First-principles data

Crystal; Symmetry; Case; Method; Remark; Result; observed
Hf/InP(100) metal-semiconductor junction; -; -; r2SCAN with HSE06 band edges; "this method failed a lab check: a barrier's change between two contacts on one III–V crystal; this method failed a lab check: a barrier's change between two nitrides or other such compounds on Si or Ge"; "electron barrier height 0.29 eV; hole barrier height 1.04 eV"; -
trigonal Ba₃Sc₂WO₉; P3̄m1, No. 164; calculated at 600 K; DFT (r2SCAN); -; "a-axis lattice thermal conductivity 2.8 W/m·K; lattice thermal conductivity κl in the b direction 2.8 W/m·K; κ_lat (c axis) 2.9 W/m·K"; -
Ba2MgAu3Al4; P-4m2; -; DFT (r2SCAN); -; "width of the hyperbolic frequency range 0.00 eV; avg. Im ε_inter for λ from 800 to 2500 nm 31"; -
monoclinic Ag₂Au₃Ga; C2/c, No. 15; -; DFT (r2SCAN); -; "avg. Bader vol. (Ag) 16.1 Å³; avg. Bader vol. (Au) 19.7 Å³; avg. Bader vol. (Ga) 12.7 Å³"; -
L21 Ru₂VGe; -; -; revTPSS; -; V/N 13 Å³/atom; -
KAuS5; Ibam; K vacancy, site 4d at 0.5 0 0, in the growth that favours it most; r2SCAN with HSE06 band edges; further charges may be stable; "defect formation energy ΔHD,q (q = +1, EF = EV) 1.71 eV; defect formation energy ΔHD,q (q = 0, EF = EV) 1.29 eV; defect formation energy ΔHD,q (q = -1, EF = EV) 1.92 eV"; -
Pt in place of Ni at the interface of NiGe(010) on Ge(001); -; 1.55×10¹⁴ per cm²; hybrid DFT (HSE06); "an idealized interface; the same calculation in r2SCAN failed its lab check"; energy of segregation to the interface from within NiGe -0.36 eV; -
monoclinic SrMg₉Ga₃; C2/m, No. 12; -; DFT (r2SCAN); -; "intraband plasma frequency 5.02 eV; rms band velocity at the Fermi level 7.67 ×10⁵ m/s; ρλ 16.3 ×10⁻¹⁶ Ω m²; ωp,min 4.26 eV; maximum plasma energy ħω_p 6.16 eV; ρ × λ (best axis) 12.3 ×10⁻¹⁶ Ω m²"; -
tetragonal AgCuF₄; I4/mcm, No. 140; -; r2SCAN+U; -; "closest Cu–F contact distance 1.88 Å; closest Ag–F contact distance 2.34 Å"; -
monoclinic NbNi₂TeSe₂; P2₁/m, No. 11; -; r2SCAN+rVV10; -; "intraband plasma frequency 1.82 eV; rms band velocity at the Fermi level 2.08 ×10⁵ m/s; ρλ 33.6 ×10⁻¹⁶ Ω m²; ωp,min 1.03 eV; maximum plasma energy ħω_p 2.50 eV; ρ × λ (best axis) 19.7 ×10⁻¹⁶ Ω m²"; -
VSe₂H; -; freestanding sheet, bilayer, parallel stacking, Se over Se; DFT (LDA); -; VBM depth below vacuum 5.9 eV; -
6H SiC(101̄0) covered by TaNi₂(001); -; -; r2SCAN+rVV10 with HSE06 band edges; this method failed a lab check: a barrier's change between two metals on one substrate; "electron barrier height 1.36 eV; hole barrier height 1.56 eV"; -
tetragonal MnFe₂ZnN; P4/mmm, No. 123; -; DFT (r2SCAN); -; "a-axis length 3.770 Å; cell length c 4.017 Å; ρ 7.154 g/cm^3; mean nearest-neighbor separation 2.066 Å"; -
monoclinic Li₅PaSe₅; C2/m, No. 12; -; DFT (r2SCAN); -; "distance to the convex hull 41 meV/atom; E_coh 3.90 eV atom⁻¹; ρ 4.25 g/cm^3; formation enthalpy with spin-orbit coupling -1.461 eV atom⁻¹"; -
MgCuAgAl; F-43m; -; DFT (r2SCAN); -; "G 42.6 GPa; Young's modulus of elasticity 112 GPa; Poisson coefficient 0.31; ρ 6.01 g/cm^3; bulk modulus under hydrostatic loading 98.1 GPa; universal elastic anisotropy (AU) 2.1"; -
film of MnS(100) on YCuO₂(101̄0); -; -; r2SCAN+rVV10 with HSE06 band edges; -; "valence-band offset (MnS minus YCuO₂) 0.92 eV; conduction-band offset (MnS minus YCuO₂) -0.19 eV"; -
tetragonal Sr₄CaF₁₀; I4/m, No. 87; negative charge carriers (e⁻); r2SCAN+SOC; -; "Seebeck coefficient S at T = 600 K and doping concentration 1e+18 cm⁻³ -503 μV/K; Seebeck coefficient S at T = 600 K and doping concentration 1e+19 cm⁻³ -307 μV/K; Seebeck coefficient S at T = 600 K and doping concentration 1e+20 cm⁻³ -131 μV/K"; -
4H-silicon carbide; -; vanadium on the C site, 2a (0, 0, 0.19); r2SCAN with HSE06 band edges; -; "no-phonon line energy for electron trapping by the defect in charge state +2 1.81 eV; dFC (electron capture, initial charge state +2) 0.43 eV; ⟨ħω⟩ (e⁻ capture, initial q = +2) 64 meV; lower-bound estimate of the Huang–Rhys parameter S for electron trapping in charge state +2 6.7; classical ΔEb for nonradiative electron capture at charge +2 1.12 eV; emission peak energy for radiative electron capture in charge state +2 1.38 eV"; -
orthorhombic TaNb₃Ir₄; Pmma, No. 51; -; DFT (r2SCAN); -; "electronic density of states N(EF) with SO coupling 0.86 per eV per atom; spin-orbit-corrected cohesive energy E_coh 7.10 eV atom⁻¹"; -
Cu2MoSe4; P-42m; Br on Se's site, in the growth that favours it most; r2SCAN+rVV10 with HSE06 band edges; further charges may be stable; "defect formation energy ΔHD,q (q = +1, EF = EV) 0.78 eV; defect formation energy ΔHD,q (q = -1, EF = EV) 2.92 eV"; -
tetragonal Ag₂PdF₆ (110); P4₂/mnm, No. 136; F-terminated, with 2 F beneath, from the bulk band edges; hybrid DFT (HSE06); -; surface electron affinity 6.3 eV; -
orthorhombic Cu₃SbSe₃; Pnma, No. 62; -; HSE06, corrected for spin-orbit coupling; -; formation energy per atom -0.3 eV atom⁻¹; formation enthalpy -164 kJ/mol (powder, 298 K, EMF)
C4H2O4N2; P21/c; -; r2SCAN+rVV10; -; "G 14.2 GPa; Young's modulus of elasticity 35.9 GPa; Poisson coefficient 0.26; ρ 2.08 g/cm^3; bulk modulus under hydrostatic loading 25.1 GPa; universal elastic anisotropy (AU) 2.7"; -
monoclinic RuPSe; P2₁/c, No. 14; Hᵢ center; hybrid DFT (HSE06); -; "transition level ε(1+/0) measured from the VBM 0.64 eV; transition level ε(1+/0) measured down from the CBM 0.18 eV; transition level ε(0/1-) measured from the VBM 0.65 eV; transition level ε(0/1-) measured down from the CBM 0.17 eV"; -
hexagonal barium monoaluminate; P6₃, No. 173; -; r2SCANh; -; V/N 15 Å³/atom; volume 14.95 Å³/atom (diffraction)
CsSn4O8; I4/m; -; DFT (r2SCAN); -; "partial DOS of Sn 5s states at EF per eV and Sn atom 0.13; partial DOS of Sn 5p states at EF per eV and Sn atom 0.025; partial DOS of O 2p states at EF per eV and O atom 0.049"; -
rhombohedral CaZrN₂; R3̄m, No. 166; -; hybrid DFT (HSE06); -; total magnetic moment per atom 0.0 Bohr magnetons per atom; -
monoclinic CsNaInI₃; P2₁/m, No. 11; -; r2SCAN+rVV10; -; "EFG tensor eigenvalue Vzz for Cs -3.30 ×10²¹ V/m²; asymmetry parameter η of the Cs EFG tensor 0.55; abs(CQ) for Cs 0.273 MHz; highest zero-field quadrupole resonance frequency of the Cs nuclei 0.057 MHz; EFG tensor eigenvalue Vzz for Na -0.24 ×10²¹ V/m²; asymmetry parameter η of the Na EFG tensor 0.68"; -
rhombohedral Co₃CuAl₃; R3m, No. 160; +3% strain along [0001], no Poisson relaxation; DFT (r2SCAN); doubtful; "strain energy 8.241 meV/atom; uniaxial stress (+ tensile, − compressive) 6.867 GPa"; -
hexagonal Dy₃NiAlS₇; P6₃, No. 173; -; DFT (r2SCAN); -; "G 39.1 GPa; Young's modulus of elasticity 98.8 GPa; Poisson coefficient 0.26; ρ 5.47 g/cm^3; bulk modulus under hydrostatic loading 69.7 GPa; universal elastic anisotropy (AU) 0.05"; -
zinc-blende GaAs; F-43m; C on As's site next to Si on As's site; hybrid DFT (HSE06); -; net spin magnetic moment ms at defect charge -2 0 Bohr magnetons; -
hexagonal Nb₄GaC₃; P6₃/mmc, No. 194; -; DFT (r2SCAN); -; "free-carrier plasma energy without interband screening 3.48 eV; lowest unscreened intraband plasma energy over electric-field directions 2.69 eV; fraction of incident sunlight absorbed by an opaque specimen 44 %; luminous transmittance T_lum for a 10 nm thin film 14 %; avg. Im ε_inter for λ from 800 to 2500 nm 21"; -